Task: estimate the DFT (PBEsol) result for Pb3MgO in Pm-3m (remark: without LO-TO splitting).
Answer: highest-frequency Γ mode without LO–TO splitting 125 cm⁻¹

Q: What does SevenNet-0 (machine-learned potential) give for Sc2HfTe4 in Cmmm (+1% biaxial strain in the (001) plane) (remark: without LO-TO splitting)?
A: The highest-frequency Γ mode without LO–TO splitting is 189 cm⁻¹.

Q: What does DFT (r2SCAN) give for Sr3WO6 in R-3 (remark: without LO-TO splitting)?
A: The highest-frequency Γ mode without LO–TO splitting is 785 cm⁻¹.

Task: estimate the PET-MAD-S 1.6 (machine-learned potential) result for Fr2Ag3Cl5 in C2/m (at the lattice parameters of Fr2Na3Cl5) (remark: without LO-TO splitting).
Answer: highest-frequency Γ mode without LO–TO splitting 174 cm⁻¹

Task: estimate the DFT (r2SCAN) result for hexagonal Dy(OH)3 (remark: without LO-TO splitting).
Answer: highest-frequency Γ mode without LO–TO splitting 3798 cm⁻¹
When it is measured, the highest zone-centre phonon is 3600 cm⁻¹ (powder, Raman).

Q: What does MACE-MPA-0 (machine-learned potential) give for NbNiAl in F-43m (remark: without LO-TO splitting)?
A: The highest-frequency Γ mode without LO–TO splitting is 277 cm⁻¹.

Task: estimate the DFT (r2SCAN) result for CdHg3Zn2S6 in P3m1 (remark: without LO-TO splitting).
Answer: highest-frequency Γ mode without LO–TO splitting 332 cm⁻¹

Q: What does DFT (r2SCAN) give for KPH2S2 in C2/c (remark: without LO-TO splitting)?
A: The highest-frequency Γ mode without LO–TO splitting is 2382 cm⁻¹.

Task: estimate the DFT (r2SCAN) result for Zr2Al in I4/mcm (remark: without LO-TO splitting).
Answer: highest-frequency Γ mode without LO–TO splitting 363 cm⁻¹

Task: estimate the PET-OMat-S (machine-learned potential) result for ordered Mg0.375Zn0.625S0.625Te0.375 in P3m1 (remark: without LO-TO splitting).
Answer: highest-frequency Γ mode without LO–TO splitting 364 cm⁻¹

Q: What does DFT (PBEsol) give for ordered Mg0.6Zn0.4Se0.4Te0.6 in Imm2 (at the lattice parameters of Cd3Zn2Se2Te3) (remark: without LO-TO splitting)?
A: The highest-frequency Γ mode without LO–TO splitting is 302 cm⁻¹.

Task: estimate the MACE-MPA-0 (machine-learned potential) result for Ti3Se in Cmcm (remark: without LO-TO splitting).
Answer: highest-frequency Γ mode without LO–TO splitting 232 cm⁻¹

Q: What does DFT (r2SCAN) give for Pb3MgSe2Te2 in R3m (under biaxial strain of +2% in the (10-10) plane, other dimensions fixed) (remark: without LO-TO splitting)?
A: The highest-frequency Γ mode without LO–TO splitting is 203 cm⁻¹.

Q: What does DFT (r2SCAN) give for PrZr2F11 in Ibam (remark: without LO-TO splitting)?
A: The highest-frequency Γ mode without LO–TO splitting is 646 cm⁻¹.

Task: estimate the DFT (r2SCAN) result for Y3Mg7Ru in P6_3/mmc (remark: without LO-TO splitting).
Answer: highest-frequency Γ mode without LO–TO splitting 325 cm⁻¹

Q: What does DFT (r2SCAN) give for GaB3As4 in R3m (at p = 10 GPa) (remark: without LO-TO splitting)?
A: The highest-frequency Γ mode without LO–TO splitting is 733 cm⁻¹.